r2SCAN meta-GGA gives Al3Ga9Sc7Y9La3SbO48 (R3) a volume of 12.5 Å³ per atom.
r²SCAN+rVV10 gives AuAgS2 (C2/m) (at a temperature of 600 K) a median speed (heat carriers along the worst direction) of 0.87 km/s and a median lifetime (heat carriers along the worst direction) of 4.2 ps.
r²SCAN with HSE06 band edges predicts that a V_O center in ordered Mg0.5Cd0.5O (Cm) (under growth conditions most conducive to the defect, on the 2a site at (0.31, 0, 0.46)) (remark: further charges may be stable) has a formation energy with Fermi level at valence band top (charge +2) of -1.95 eV, a formation energy with Fermi level at valence band top (charge +1) of -0.68 eV and a formation energy with Fermi level at valence band top (charge 0) of 0.56 eV.
r2SCAN meta-GGA gives La3Co2C2N3 (I4/mmm) a states at the Fermi level per eV per atom of its element (La 5d) of 0.26, a states at the Fermi level per eV per atom of its element (La 4f) of 0.044, a states at the Fermi level per eV per atom of its element (Co 3d) of 0.56, a states at the Fermi level per eV per atom of its element (C 2p) of 0.13 and a states at the Fermi level per eV per atom of its element (N 2p) of 0.062.
revPBE predicts that Ag2GeS3 (Cmc21) has a calculated least direct gap of 0.61 eV. Measurements on it find a smallest direct gap of 2.13 eV (powder, UV-vis diffuse reflectance).
vdW-DF-cx predicts that euclase (BeAlSiO5H) has a calculated band gap of 5.55 eV.
r²SCAN+rVV10 predicts that Ac2GeCl2 (P-3m1) (at a temperature of 300 K) has a lattice thermal conductivity (a) of 3.0 W/(m K), a lattice thermal conductivity (b) of 3.0 W/(m K) and a lattice thermal conductivity (c) of 1.9 W/(m K).
r2SCAN meta-GGA gives Fe5Zr2SiB2 (Pm) a mean Bader charge (Zr) of 1.54 e, a mean Bader charge (Fe) of -0.21 e, a mean Bader charge (Si) of -0.31 e and a mean Bader charge (B) of -0.87 e.
r2SCAN meta-GGA gives NiTi2S4 (Cm) an absorption of a small sphere in water (400 to 700 nm) of 13 μm²/μm³ and an absorption of a small sphere in water (700 to 1350 nm) of 5.7 μm²/μm³.
LC-ωPBE predicts that MgTe (R3m) (at 1.5 GPa) has a calculated band gap of 8.05 eV. In experiments on MgTe (phase not stated) at ambient pressure, the band gap is 3.49 eV.
HSE06 hybrid DFT predicts that InBiSe3 (P21/m) has a calculated band gap of 1.34 eV. Experimentally, InBiSe3 (alloy, R-3m) has a band gap of 0.85 eV (film, optical).
MS-PBEl predicts that Ti3Si (Pmmn) has a formation energy of -0.43 eV per atom.